Simulation summary

| Compound | Symmetry | Case | Theory | Calculated VBM–CBM gap [eV] | lab value |
|---|---|---|---|---|---|
| ZrTh₂B₆C₃ | P6/mmm | - | r2SCAN meta-GGA | 0.0 | - |
| NaTiF4 | Pbcn | - | HSE06 hybrid DFT | 3.6 | - |
| CuAu-ordered copper indium sulfide | - | +1.6% isotropic strain within the (001) plane | WC | 0.0 | unstrained CuInS2 (chalcopyrite, I-42d): band gap = 1.53 eV |
| Ag₂PO₄ | Fddd | (0 0 1) surface plane, 14.8 Å thick film | HSEsol | 0.0 | - |
| MgTlCs₂Cl₅ | Immm | - | r2SCAN+rVV10 | 4.5 | - |
| lead | I4/mmm | - | PBEsol+SOC | 0.0 | Pb (Fm-3m): band gap = 0 eV (a metal, no gap) |
| Eu(H₂PO₄)₂·H₂O | P1̄ | - | HSE06 hybrid DFT | 2.7 | - |
| AlTiTaO6 | P321 | - | HSE06 hybrid DFT | 4.6 | - |